Q: What does r2SCAN+rVV10 shifted to the HSE06 gap give for BaBiTe₂F (P4/nmm, No. 129)?
A: The onset of direct absorption at 10 per μm is 1.13 eV and the efficiency of an ideal solar cell 0.5 μm thick by direct absorption is 25.7 %.

Task: estimate the r2SCAN+rVV10 result for Sm3AsS3 (R3c).
Answer: bulk modulus 83 GPa

Q: What does HSE06 give for La₆PtSe₂S₃ (C2/m, No. 12)?
A: The theoretical band gap is 0.00 eV.

Task: estimate the r2SCAN with HSE06 band edges result for a C dopant on a P site (CP) in iridium diphosphide (P2₁/c, No. 14) (lattice site 4e (0.17, 0.12, 0.81), growth environment where the defect forms most readily).
Answer: formation energy with Fermi level at valence band top (charge 0) 3.09 eV and formation energy with Fermi level at valence band top (charge -1) 3.10 eV

Q: What does HSE06 give for a Pt dopant on a Si site (PtSi) in O₆₃.₆₄La₁₈.₁₈Si₁₈.₁₈ glass (remark: this method missed its lab check; a learned potential made the glass; often inside a band)?
A: The standard deviation over sites of the vertical level above valence band (charge 0 to +1) is 0.19 eV and the standard deviation over sites of the vertical level above valence band (charge -2 to -3) is 0.36 eV.

Q: What does r2SCAN give for Fe₂Ni (P3̄m1, No. 164)?
A: The interband ε2 (0.5 eV) is 26, the interband ε2 (0.75 eV) is 25, the interband ε2 (1 eV) is 17, the interband ε2 (1.25 eV) is 16, the interband ε2 (1.5 eV) is 17 and the interband ε2 (2 eV) is 21.

In experiments on InSb (F-43m), the defect level above the valence band is 8 meV (for Zn, acceptor). In experiments on InSb (zincblende, F-43m), the defect level above the valence band is 9.86 meV (for Zn, acceptor).
Q: What does r2SCAN+rVV10 with HSE06 band edges give for a Zn dopant on an In site (ZnIn) in zinc-blende indium antimonide (F4̄3m, No. 216)?
A: The transition level above valence band (0/-1) is 0.02 eV and the transition level below conduction band (0/-1) is 0.35 eV.

Task: estimate the r2SCAN result for CuMnSn₂Se₅ (Cmc2₁, No. 36).
Answer: magnetisation 0.17 T and spin polarisation at Fermi level 54 %

Q: What does r2SCAN give for Na2Mg2IO6 (C2/m)?
A: The nearest neighbours (I–O) is 2.01 Å, the nearest neighbours (Mg–O) is 2.09 Å and the nearest neighbours (Na–O) is 2.41 Å.

Task: estimate the PBEsol result for a Cd dopant on a Co site (CdCo) in double perovskite Ba₂CoReO₆ (1 in every 4 substituted) (remark: not the ground state).
Answer: theoretical gap between filled and empty levels 0.000 eV

Task: estimate the r2SCAN result for Sr₂Zn₄Ga₃Si (P4̄m2, No. 115).
Answer: absorption of a small sphere in water (400 to 700 nm) 16 μm²/μm³ and absorption of a small sphere in water (700 to 1350 nm) 7.0 μm²/μm³

Task: estimate the r2SCAN+rVV10 result for amorphous Ta52Ga26Zn22 oxide (remark: a learned potential made the glass; this method failed its lab check; its conductivities tend to be low).
Answer: Allen-Feldman thermal conductivity at 300 K 0.726 W/(m K) and thermal diffusivity at 300 K 0.303 mm²/s

Task: estimate the r2SCAN result for Pd₃Ga₂ (I4/mmm, No. 139).
Answer: shear modulus 34.9 GPa, Young's modulus 97.7 GPa, Poisson ratio 0.40, density 10.5 g/cm³, hydrostatic bulk modulus 161 GPa and universal anisotropy index 6.2

Task: estimate the r2SCAN+rVV10 result for CaHgGe(100) surface (Pnma, No. 62).
Answer: surface energy 0.89 J/m2

Task: estimate the r2SCAN+rVV10 result for Ni(111) bonded to ZnO(101̄0) (remark: this method failed a lab check: a work of adhesion's change between two substrates).
Answer: work of separation 1.87 J/m², work of adhesion (at most twice the metal's surface energy) 1.87 J/m² and contact angle 104 degrees

Task: estimate the r2SCAN+U+rVV10 result for C₈H₁₃BaCoNO₁₀ (P1̄, No. 2).
Answer: magnetisation 0.11 T

Task: estimate the r2SCAN result for Hf₂ON₂ (P1, No. 1).
Answer: elastic constant (C44) 109 GPa, elastic constant (C55) 105 GPa, elastic constant (C66) 106 GPa, elastic constant (C14) -1.6 GPa, elastic constant (C15) -2.6 GPa and elastic constant (C16) -1.6 GPa

Experimentally, MoTe2 (P63/mmc) has a size of the birefringence of 1.54 (roughly, negative, for light of 1,550 nm, by spectroscopic ellipsometry, on exfoliated multilayer flakes) and a refractive index of 4.84 (2H, at 1550 nm, in the basal plane, spectroscopic ellipsometry).
Q: What does HSE06+D3, of the electrons alone, at long wavelengths give for molybdenum ditelluride (P6₃/mmc, No. 194)?
A: The birefringence is 0.904 and the refractive index is 4.053.

Q: What does r2SCAN+rVV10 give for Ca₃SnTe₄ (Cmmm, No. 65)?
A: The theoretical least direct gap with spin-orbit coupling is 1.99 eV.

Q: What does r2SCAN+U+rVV10 give for Rb₂MnBr₄ (P2₁/m, No. 11)?
A: The energy of formation is -1.68 eV/atom.

Task: estimate the r2SCAN+U+rVV10 result for K₃AgMn₂Cl₈ (P3̄m1, No. 164).
Answer: mean Bader charge (K) 0.89 e, mean Bader charge (Ag) 0.64 e, mean Bader charge (Mn) 1.39 e and mean Bader charge (Cl) -0.76 e

Task: estimate the PBEsol result for tetragonal TiRh (under uniaxial strain of +3% in the [001] direction, other dimensions fixed) (remark: doubtful: the average over energy may be far from the value at the Fermi level itself, and can even change the other way).
Answer: density of states within about 0.2 eV of the Fermi level 1.241 states/eV per atom

Q: What does r2SCAN give for TlPm(SeO4)2 (C2/m)?
A: The mean Bader charge (Tl) is 0.88 e, the mean Bader charge (Pm) is 2.36 e, the mean Bader charge (Se) is 3.01 e and the mean Bader charge (O) is -1.16 e.

Task: estimate the r2SCAN result for Zr₂Ga₃ (Fdd2, No. 43).
Answer: states at the Fermi level 0.46 per eV per atom

Task: estimate the r2SCAN+rVV10 result for Mg₆Be₂₄Se₂₅S₅ (Pm, No. 6).
Answer: density 4.00 g/cm³, energy above competing phases 36 meV/atom and cohesive energy 4.18 eV/atom

Task: estimate the r2SCAN+rVV10 result for TaN(112̄0) (P6̄2m) on top of tetragonal InGaSb₂(001) [zincblende (100)].
Answer: shortest distance across 1.95 Å

Q: What does r2SCAN+SOC give for YScAg₄ (C2/m, No. 12) ((010)-plane biaxial strain: +0.5%)?
A: The density of states within about 0.2 eV of the Fermi level is 0.382 states/eV per atom, the energy relative to the unstrained cell is 0.328 meV/atom and the mean in-plane stress, positive in tension is 0.563 GPa.

Task: estimate the r2SCAN+U shifted to the HSE06 gap result for nickel gallate (R3m, No. 160).
Answer: refractive index at 589 nm (across c) 1.98 and refractive index at 589 nm (along c) 1.99

Task: estimate the r2SCAN result for LaSc₂Ag₂ (P4/mbm, No. 127).
Answer: states at the Fermi level per eV per atom of its element (La 5d) 1.04, states at the Fermi level per eV per atom of its element (La 4f) 0.082, states at the Fermi level per eV per atom of its element (Sc 3d) 0.72 and states at the Fermi level per eV per atom of its element (Ag 4d) 0.050

Q: What does r2SCAN give for BaAu4In2Ga (R-3m)?
A: The mean Bader basin volume (Ba) is 28.0 Å³, the mean Bader basin volume (Au) is 25.7 Å³, the mean Bader basin volume (In) is 21.0 Å³ and the mean Bader basin volume (Ga) is 13.3 Å³.

Task: estimate the vdW-DF3-opt2 result for YZrNi₄Ga₂ (P6̄m2, No. 187).
Answer: density of states within about 0.2 eV of the Fermi level 0.671 states/eV per atom

Q: What does r2SCAN give for YTa₃N₆(103̄) surface (P2₁/m, No. 11) (outermost layer N, subsurface N and N, from the bulk band edges)?
A: The surface ionization energy is 5.57 eV.